Task: estimate the r²SCAN result for ZnAlPS in R3m, #160.
Answer: c_v at 298 K 0.551 J/(g K)

Q: What does rev-vdW-DF2 give for nickel hexathiohypodiphosphate in C2/m, #12 (+2% uniaxial strain along [100])?
A: The theoretical E_g^dir is 0.562 eV.
Experimentally, unstrained NiPS3 (monoclinic layered, C2/m) has a band gap of 1.8 eV (single crystal, spectroscopic ellipsometry).